First-principles data

According to r2SCAN with HSE06 band edges, Zr5Pb3/AlGaN2(0001) (remark: this method failed its lab check) has a Schottky barrier Φn of 1.44 eV and a Schottky barrier Φp of 2.75 eV.
At the r2SCAN+rVV10 level, cristobalite-type BAsO4 shows a volume of 11.2 Å³ per atom. When BAsO4 (I-4) is measured, the volume is 11.26 Å³/atom (diffraction).
At the r2SCAN+rVV10 level, C4H4Br4O4Pb3 (space group Pbcn) shows a heat of formation of -0.89 eV/atom.
According to r2SCAN and r2SCAN+rVV10, Ag2 Al1 In1 Se4 (space group I-4) (remark: signs depend on the cell's orientation) has a lattice contribution to the linear electro-optic coefficient r41 of -1.37 pm/V, a lattice contribution to the linear electro-optic coefficient r63 of -1.08 pm/V, a lattice contribution to the linear electro-optic coefficient r51 of -0.03 pm/V and a lattice contribution to the linear electro-optic coefficient r13 of -0.09 pm/V.
At the DFT-r2SCAN level, Al1 Pd6 Y12 (space group Im-3) shows an interband imaginary permittivity ε″ at 0.5 eV of 57, an interband imaginary permittivity ε″ at 0.75 eV of 43, an interband imaginary permittivity ε″ at 1 eV of 44, an interband imaginary permittivity ε″ at 1.25 eV of 38, an interband imaginary permittivity ε″ at 1.5 eV of 25 and an interband imaginary permittivity ε″ at 2 eV of 18.
At the r2SCAN+D3(BJ) level, Se4 Ti1 Zr1 (space group P2/m) ((100) in-plane biaxial strain of +3%, no out-of-plane cell relaxation) (remark: without LO-TO splitting) shows a highest phonon wavenumber at q = 0 (without LO–TO splitting) of 270 cm^-1.
At the DFT-r2SCAN level, Pd1 Si1 Sr1 (space group P213) shows a bulk modulus K of 75 GPa.
At the r2SCAN with HSE06 band edges level, interstitial Au in Si2ON2 (space group Cmc21) (in the growth that favours it most) shows a defect formation energy ΔHD,q (q = +1, EF = EV) of 0.85 eV, a defect formation energy ΔHD,q (q = 0, EF = EV) of 4.43 eV and a defect formation energy ΔHD,q (q = -1, EF = EV) of 8.41 eV.
According to DFT-r2SCAN, Pd-site Li in In1 Pd2 Y2 (space group P4/mbm) (1 out of 12) has an average DOS within approximately ±0.4 eV of the Fermi level of 0.559 states/eV per atom.
According to DFT-r2SCAN, B3 Ba3 In1 O9 (space group R-3) has a calculated direct band gap of 4.51 eV.
At the DFT-r2SCAN level, La1 Ni1 Y2 (space group P4/mmm) shows an interband imaginary permittivity ε″ at 0.5 eV of 45, an interband imaginary permittivity ε″ at 0.75 eV of 30, an interband imaginary permittivity ε″ at 1 eV of 30, an interband imaginary permittivity ε″ at 1.25 eV of 30, an interband imaginary permittivity ε″ at 1.5 eV of 28 and an interband imaginary permittivity ε″ at 2 eV of 16.
According to DFT-r2SCAN, Mn at infinite dilution in Rh1 Te2 Zr6 (space group P-62m) (remark: it replaces Rh; with a chemical potential of -2.0 eV for the replaced atom) has a solution energy relative to the elemental solute of -0.12 eV.
According to DFT-r2SCAN, SmMg2H7 (space group P41212) has a CBM effective mass of 1.20 m0.
At the DFT-HSE06 level, F6 Fr2 K1 Y1 (space group Fm-3m) shows a calculated bandgap of 8.35 eV.
According to r2SCAN+U, Cr1 K1 O12 P4 (space group C2/m) has a shortest P–O distance of 1.47 Å, a shortest Cr–O distance of 1.96 Å and a shortest K–O distance of 2.75 Å.
According to DFT-r2SCAN, Co1 Fe2 (space group C2/m) has a Vzz(Co) of -1.43 ×10²¹ V/m², an electric field gradient asymmetry η at the cobalt nucleus of 0.24, a magnitude of CQ(Co) of 14.5 MHz and a highest pure quadrupole resonance frequency of cobalt of 3.09 MHz.